{"formula": "FeRuRh6", "sg": "P4/mmm", "xc": "r²SCAN", "energy above hull [meV/atom]": 18, "cohesive energy [eV/atom]": 5.50, "states at Fermi level [per eV per atom]": 0.83, "unenhanced Sommerfeld coefficient [mJ/(mol K²)]": 15.68, "density [g/cm³]": 11.84}
{"formula": "CrMnAs", "sg": "P4/nmm", "xc": "r²SCAN", "vibrational entropy (50 K) [J/(mol K)]": 9.3, "vibrational entropy (100 K) [J/(mol K)]": 33.9, "vibrational entropy (200 K) [J/(mol K)]": 74.7, "vibrational entropy (298 K) [J/(mol K)]": 102.3, "vibrational entropy (600 K) [J/(mol K)]": 153.0, "vibrational entropy (1000 K) [J/(mol K)]": 191.1}
{"formula": "CrZr3O", "sg": "Cmcm, no. 63", "xc": "PBEsol+DMFT", "electronic heat capacity coefficient γ [mJ/(mol K²)]": 13.560}
{"formula": "GaHfScGe3", "sg": "Amm2, no. 38", "xc": "r²SCAN", "energy above hull [meV/atom]": 25, "cohesive energy [eV/atom]": 4.68, "states at Fermi level [per eV per atom]": 0.37, "unenhanced Sommerfeld coefficient [mJ/(mol K²)]": 5.22, "density [g/cm³]": 7.89, "formation energy with spin-orbit coupling [eV/atom]": -0.534}
{"formula": "Fe2CoB2", "sg": "Immm", "case": "at 15 GPa", "xc": "PBEsol+DMFT", "electronic heat capacity coefficient γ [mJ/(mol K²)]": 34.050}
{"formula": "Cu2EuNaF8", "sg": "I422, no. 97", "xc": "r²SCAN", "vibrational entropy (50 K) [J/(mol K)]": 25, "vibrational entropy (100 K) [J/(mol K)]": 88, "vibrational entropy (200 K) [J/(mol K)]": 212, "vibrational entropy (298 K) [J/(mol K)]": 308, "vibrational entropy (600 K) [J/(mol K)]": 502, "vibrational entropy (1000 K) [J/(mol K)]": 652}
{"formula": "Cu2PtCo", "sg": "P4mm, no. 99", "xc": "PBEsol+DMFT", "electronic heat capacity coefficient γ [mJ/(mol K²)]": 51.56}
{"formula": "Mg5CuIn4", "sg": "P4/mmm", "xc": "r²SCAN", "energy above hull [meV/atom]": 22, "cohesive energy [eV/atom]": 2.32, "states at Fermi level [per eV per atom]": 0.37, "unenhanced Sommerfeld coefficient [mJ/(mol K²)]": 8.7, "density [g/cm³]": 5.05}
{"formula": "GaAgTi2", "sg": "Fm-3m, no. 225", "xc": "PBEsol+DMFT", "electronic heat capacity coefficient γ [mJ/(mol K²)]": 2.944}
{"formula": "PdSr", "sg": "Pnma, no. 62", "xc": "r²SCAN", "energy above hull [meV/atom]": 8, "cohesive energy [eV/atom]": 3.54, "states at Fermi level [per eV per atom]": 0.17, "unenhanced Sommerfeld coefficient [mJ/(mol K²)]": 0.78, "density [g/cm³]": 5.93}
{"formula": "Zn2CuRu", "sg": "Fm-3m, no. 225", "xc": "PBEsol+DMFT", "electronic heat capacity coefficient γ [mJ/(mol K²)]": 2.668}
{"formula": "Ta4VW3", "sg": "Pmmm", "xc": "r²SCAN", "energy above hull [meV/atom]": 33, "cohesive energy [eV/atom]": 7.63, "states at Fermi level [per eV per atom]": 0.76, "unenhanced Sommerfeld coefficient [mJ/(mol K²)]": 14.40, "density [g/cm³]": 16.5, "formation energy with spin-orbit coupling [eV/atom]": -0.082}
{"formula": "lithium arsenate (Li3AsO4)", "sg": "Pmn21, no. 31", "xc": "r²SCAN", "isochoric heat capacity (50 K) [J/(mol K)]": 12.0, "isochoric heat capacity (100 K) [J/(mol K)]": 41.6, "isochoric heat capacity (200 K) [J/(mol K)]": 101.6, "isochoric heat capacity (298 K) [J/(mol K)]": 138.4, "isochoric heat capacity (600 K) [J/(mol K)]": 179.2, "isochoric heat capacity (1000 K) [J/(mol K)]": 192.0}
{"formula": "ordered TiGe0.25Si0.75", "sg": "P21/m, no. 11", "xc": "r²SCAN, quasi-harmonic to first order, at constant pressure, with the electrons' part, if any", "heat capacity at constant pressure at 300 K by r2SCAN [J/(mol K)]": 43.8}
{"formula": "Ga2RhSc8", "sg": "C2/m, no. 12", "xc": "r²SCAN", "energy above hull [meV/atom]": 68, "cohesive energy [eV/atom]": 4.39, "states at Fermi level [per eV per atom]": 0.51, "unenhanced Sommerfeld coefficient [mJ/(mol K²)]": 13.3, "density [g/cm³]": 4.31}
{"formula": "niobium diselenide (NbSe2)", "sg": "Cm, no. 8", "xc": "PBEsol+DMFT", "electronic heat capacity coefficient γ [mJ/(mol K²)]": 7.899, "experiment": "NbSe2 (2H, P63/mmc): Sommerfeld coefficient = 18.51 mJ/(mol K²)"}
{"formula": "Cu3SeS", "sg": "Ama2, no. 40", "xc": "r²SCAN", "energy above hull [meV/atom]": 86, "cohesive energy [eV/atom]": 3.58, "states at Fermi level [per eV per atom]": 0.50, "unenhanced Sommerfeld coefficient [mJ/(mol K²)]": 5.95, "density [g/cm³]": 4.88}
{"formula": "Pd3RhB2", "sg": "Pm, no. 6", "xc": "r²SCAN", "energy above hull [meV/atom]": 13, "cohesive energy [eV/atom]": 5.33, "states at Fermi level [per eV per atom]": 0.24, "unenhanced Sommerfeld coefficient [mJ/(mol K²)]": 3.42, "density [g/cm³]": 9.83}
{"formula": "Ag3Ti2", "sg": "I4/mmm, no. 139", "case": "P = 10 GPa", "xc": "PBEsol+DMFT", "electronic heat capacity coefficient γ [mJ/(mol K²)]": 22.730}
{"formula": "Ag4La3Si4", "sg": "Immm, no. 71", "xc": "r²SCAN", "energy above hull [meV/atom]": 29, "cohesive energy [eV/atom]": 4.36, "states at Fermi level [per eV per atom]": 0.42, "unenhanced Sommerfeld coefficient [mJ/(mol K²)]": 10.9, "density [g/cm³]": 6.60}
{"formula": "AuPd", "sg": "Pmmn", "xc": "PBEsol+DMFT", "electronic heat capacity coefficient γ [mJ/(mol K²)]": 1.582}
{"formula": "AgAu3Zn4", "sg": "R-3m", "xc": "r²SCAN", "energy above hull [meV/atom]": 4, "cohesive energy [eV/atom]": 2.57, "states at Fermi level [per eV per atom]": 0.24, "unenhanced Sommerfeld coefficient [mJ/(mol K²)]": 4.48, "density [g/cm³]": 12.78, "formation energy with spin-orbit coupling [eV/atom]": -0.199}
{"formula": "GaAu5Ba2", "sg": "I4mm, no. 107", "xc": "r²SCAN", "energy above hull [meV/atom]": 84, "cohesive energy [eV/atom]": 3.62, "states at Fermi level [per eV per atom]": 0.38, "unenhanced Sommerfeld coefficient [mJ/(mol K²)]": 7.28, "density [g/cm³]": 10.19, "formation energy with spin-orbit coupling [eV/atom]": -0.604}
{"formula": "InSc4GeC2", "sg": "P-6m2, no. 187", "xc": "r²SCAN", "energy above hull [meV/atom]": 15, "cohesive energy [eV/atom]": 5.42, "states at Fermi level [per eV per atom]": 0.26, "unenhanced Sommerfeld coefficient [mJ/(mol K²)]": 4.88, "density [g/cm³]": 4.61}
{"formula": "Rh2W", "sg": "Immm, no. 71", "case": "with the lattice vectors of WCo2", "xc": "PBEsol+DMFT", "electronic heat capacity coefficient γ [mJ/(mol K²)]": 5.781}
{"formula": "2H-niobium disulfide (NbS2)", "xc": "PBEsol+DMFT", "electronic heat capacity coefficient γ [mJ/(mol K²)]": 7.713, "experiment": "Sommerfeld coefficient = 18.39 mJ/(mol K²) (below 10 K, from the heat capacity, on a polycrystal)"}
{"formula": "Sc8CoPd2", "sg": "C2/m", "xc": "r²SCAN", "energy above hull [meV/atom]": 20, "cohesive energy [eV/atom]": 4.50, "states at Fermi level [per eV per atom]": 0.87, "unenhanced Sommerfeld coefficient [mJ/(mol K²)]": 22.7, "density [g/cm³]": 4.66}
{"formula": "Ru3NbSi4", "sg": "R3, no. 146", "xc": "PBEsol+DMFT", "electronic heat capacity coefficient γ [mJ/(mol K²)]": 11.816}
{"formula": "CoCrVTa", "sg": "I4/mmm, no. 139", "xc": "PBEsol+DMFT", "electronic heat capacity coefficient γ [mJ/(mol K²)]": 14.596}
{"formula": "ScZrCo", "sg": "Cmc21", "xc": "r²SCAN", "energy above hull [meV/atom]": 116, "cohesive energy [eV/atom]": 4.93, "states at Fermi level [per eV per atom]": 0.94, "unenhanced Sommerfeld coefficient [mJ/(mol K²)]": 6.66, "density [g/cm³]": 5.59}
{"formula": "wurtzite GeC", "sg": "P63mc", "xc": "r²SCAN", "mean linear thermal expansion coefficient at 300 K [10⁻⁶/K]": 3.261, "mean Grüneisen parameter at 300 K": 0.814, "heat capacity at constant pressure at 300 K [J/(mol K)]": 32.72, "entropy at 298.15 K [J/(mol K)]": 28.24}
{"formula": "RhNiMg", "sg": "Imma, no. 74", "xc": "r²SCAN", "energy above hull [meV/atom]": 62, "cohesive energy [eV/atom]": 4.18, "states at Fermi level [per eV per atom]": 0.64, "unenhanced Sommerfeld coefficient [mJ/(mol K²)]": 4.50, "density [g/cm³]": 7.23}